Computed values

Compound	Symmetry	System	Functional	Remark	Result	lab value
HfVF6	C2/m	(1 1 -1) slab, a half-occupied layer of F termination above F, HfVF2, F, 2 F and F, from the bulk band edges	r2SCAN+U	-	E_vac − E_VBM 5.3 eV	-
Ca2ZnSi2	C2/m	-	r²SCAN	-	V/N 22 Å3/atom	-
RuGaAl	Fdd2	gap: own, wavelength: 365, period: 100, width: 30, height: 150	r2SCAN, with independent particles	-	film refractive index at 365 nm 3.33; imaginary refractive index k of the film at 365 nm 2.24	-
Bi2MnTe4	R-3m	neutral Mn vacancy, Mn-rich	r2SCAN+rVV10	-	unrelaxed defect formation energy 1.81 eV	-
Y3PdNiCuIn3	P-6	-	AM05	doubtful: it includes the strain energy of another functional's geometry	ΔH_f -0.6 eV per atom	-
HgCd7Te8	F-43m	Li on Cd's site, site 24g at 0.0 0.25 0.25	HSE	further charges may be stable	E(+/-) - E_VBM 0.11 eV; E_CBM - E(+/-) 1.16 eV	-
Lu3Ag2Al	P-3m1	with the lattice vectors of Y3Ag2Al	HSE	-	N(E) within ~0.2 eV of E_F 0.567 states/eV per atom	-
La3YSn2	Ibam	-	r²SCAN	-	net spin moment 0.6 Bohr magnetons per atom	-
Cc Cu2GeS3(010) on I-42d CuGaS2(110)	-	-	r2SCAN+rVV10 with HSE06 band edges	-	valence band discontinuity ΔE_v (positive if higher in Cu2GeS3) 0.588 eV; conduction band discontinuity ΔE_c (positive if higher in Cu2GeS3) -0.366 eV	-
Ge4SnSe3Te2	R3m	-	HSE	-	computed lowest direct band-gap energy E_dir 0.858 eV	-
La10Ga3Bi3	P-62m	-	r²SCAN	-	unscreened Drude plasma energy 1.60 eV; minimum unscreened ħω_p over polarizations 1.19 eV; lowest bulk plasmon energy 12.03 eV; total solar absorptance of an opaque surface 49 %; visible light transmission (VLT) through a 10 nm film 31 %; width of the energy range where the principal components of Re ε differ in sign 0.00 eV	-
Fe5Co24	I-43m	(2 1 1) slab	r²SCAN	-	surface energy σ 2.6 J/m²	-
Mg2SnSe4	I-42m	-	BLYP+D3(BJ)	-	Debye temperature Θ_D from the average sound velocity 215.0 K	-
Cd2ZnTe2Se	Cmc21	holes in the valence band	r2SCAN with spin–orbit coupling	-	largest ratio of power factor to scattering time at 300 K with a thermopower of at least 100 μV/K in magnitude 4.7 ×10¹⁰ W/(m K² s)	-
2H-AgAlO2	-	-	r2SCAN+rVV10	-	computed electronic band gap 1.9 eV	AgAlO2 (Pna21): band gap 2.95 eV (powder)
RbNaMoS4	P21/m	-	r2SCAN+rVV10	-	electron effective mass for density of states calculations 1.2 mₑ; effective conduction band density of states (300 K) 3.4e+19 per cm³; ΔE to next CB 0.39 eV; hole effective mass 1.6 mₑ; valence band DOS mass 3.8 mₑ; N_v at 300 K 1.9e+20 per cm³	-
ZrCoSn	P-62m	-	r²SCAN	-	computed band gap with SOC 0.00 eV	-
La4Cu	I4/m	-	PBEsol with the coupling to phonons	-	Sommerfeld coefficient 36.99 mJ/(mol K²)	-
Cu2ZrP2	P-3m1	+4.5% axial strain in the [0001] direction	LDA	without LO-TO splitting	highest Γ-point phonon frequency 351 1/cm	-
ScIn2O2	P-3m1	-	r²SCAN	-	V/N 17 Å3/atom	-
U2Mn2C3	C2/m	-	r²SCAN	-	second-highest principal plasma energy divided by the highest 0.61; solar absorptance of a flat surface 41 %; visible light transmission (VLT) at 10 nm film thickness 20 %; quasi-static Q_LSPR (−ε_1/ε_2) at 633 nm 0.01; spectral reflectance at 633 nm 57 %; 633 nm reflectivity contrast between light polarizations 12 points	-
PdZnIn	Cmcm	-	r²SCAN	-	worst-axis resistivity scaling figure of merit ρ_0 × λ 17.5 ×10⁻¹⁶ Ω m²	-
KAg2GeF8	P-1	-	r²SCAN	-	effective mass of holes in a direction inclined at 14° to [01−1] 19 mₑ; effective mass of holes in a direction inclined at 19° to [011] 29 mₑ	-
Sc3CrO6	R-3	-	r2SCAN+U	-	net magnetization 0.31 T	-